Calculations on In2Tl3I5 [C2/m] with PET-MAD-S 1.6 (machine-learned potential) yield a G_VRH of 4.83 GPa, a Young's modulus (Voigt–Reuss–Hill average) of 13.11 GPa, a ν_VRH of 0.358, a longitudinal sound velocity v_l (polycrystalline) of 1.952 km s⁻¹, a transverse elastic wave velocity in the polycrystal of 0.918 km s⁻¹ and an elastic Debye temperature θ_D of 87.93 K.
With r2SCAN, we obtain for IrNbHf2 [P4/mmm] a Fermi-level density of states of 0.94 per eV per atom.
Calculations on U2Tl2LiS6 [C2/m] with r²SCAN+rVV10 yield an unscreened plasma frequency of 0.38 eV, a Fermi velocity v_F (rms) of 1.40 ×10⁵ m/s, a resistivity–mean free path product (ρλ) of 525 ×10⁻¹⁶ Ω m², a smallest principal plasma frequency of 0.01 eV, a plasma frequency along the direction where it is highest of 0.62 eV and a ρ_0λ along the best axis of 211 ×10⁻¹⁶ Ω m².
With CAM-B3LYP, we obtain for orthoenstatite-type magnesium metagermanate a calculated minimum direct band gap of 8.329 eV. In the lab, it shows an optical gap of 5.68 eV (polycrystal, 295 K, diffuse reflectance).
With r2SCAN, we obtain for Y3FeB7 [Cmcm] an elastic constant C11 of 346 GPa, an elastic constant C12 of 82.0 GPa, an elastic constant C13 of 78.6 GPa, an elastic constant C22 of 331 GPa, an elastic constant C23 of 78.1 GPa and an elastic constant C33 of 369 GPa.
With r2SCAN, we obtain for potassium neodymium tetraphosphate (KNdP4O12) [P21] a frequency of the strongest IR mode of 898 cm-1, an integrated molar absorption coefficient of the strongest IR band of 1450 km/mol, a total intensity of the IR-active modes of 13310 km/mol and a frequency of the highest polar LO mode of 1330 cm-1.
Calculations on Li2KRbSe2 [P4mm] (ε_biax = -1.5% in the (110) plane) with LDA yield a frequency of the lowest Γ-point optical mode (negative values denote imaginary frequencies) of 80.41 cm-1, an ε_∞ (isotropic average) of 4.284 and a direction-averaged n(0) of 2.070.
Calculations on a hexagonal Hf (0001) contact on trigonal HfS2 (0001) with r²SCAN+rVV10 with HSE06 band edges (remark: this method failed a lab check: a barrier's change between two metals on one substrate) yield an n-type barrier height of 0.22 eV and a p-type barrier height of 1.63 eV.